First-principles data

| formula | space group | functional | V/N [A^3/atom] | experiment |
|---|---|---|---|---|
| PrZnSn | P63/mmc | r²SCAN | 25.3 | - |
| PtNbSi | #186 | SCAN+rVV10 | 15.1 | PtNbSi (Pnma): volume 15.00 Å³/atom (diffraction) |
| MgHg3SSe2Te | Cm | GGA-PBEsol | 28.6 | - |
| ordered Zn0.5Cd0.5S0.5Se0.5 | #8 | r2SCAN+D3(BJ)-ATM | 23.7 | - |